- cubic perovskite KTaO3: HSEsol theoretical VBM–CBM gap 3.41 eV [measured: band gap = 3.55 eV (295 K, spectroscopic ellipsometry)]
- monoclinic C4H4FN3O (P21/c), at 2 gigapascals: PBEsol+D3(BJ) theoretical VBM–CBM gap 2.90 eV